First-principles data

* Cd4HgSeTe4 in Imm2: LAK (remark: doubtful: it includes the strain energy of another functional's geometry) energy of formation -0.51 eV per atom
* ordered Hf₀.₂₅Zr₀.₇₅B in Cm: SG4 energy of formation -0.76 eV per atom
* Li3MgBeAl7Sb4Te8 in P1: r²SCAN+rVV10 energy of formation -0.59 eV per atom
* Zr4TiCu in P4/mmm: DFT-HSE06 (remark: doubtful: it includes the strain energy of another functional's geometry) energy of formation 0.02 eV per atom
* LaMnCoSi₂ in I4̄m2: DFT-r2SCAN energy of formation -0.61 eV per atom
* Pd₃InAl₂ in P4/mmm: DFT-r2SCAN energy of formation -0.79 eV per atom
* Mg₂CrPd₅ in Pbam: DFT-r2SCAN energy of formation -0.45 eV per atom
* ordered Ba₀.₈₇₅Sr₀.₁₂₅O₂ in I4̄2m: PBE0 energy of formation -1.93 eV per atom
* Ti₂Co₅SiB₂ in P4/mbm: DFT-r2SCAN energy of formation -0.55 eV per atom
* Zr₂As in P6̄2m: DFT-r2SCAN energy of formation -1.00 eV per atom
* Sc₅Pb₃ in P6₃/mcm: DFT-r2SCAN energy of formation -0.60 eV per atom [experimental value: formation enthalpy = -490.4 kJ/mol (high-temperature direct synthesis calorimetry)]
* brownmillerite C2A: DFT-r2SCAN energy of formation -3.31 eV per atom [experimental value: Ca2Al2O5 (phase not stated): formation enthalpy = -704 kcal/mol (298 K)]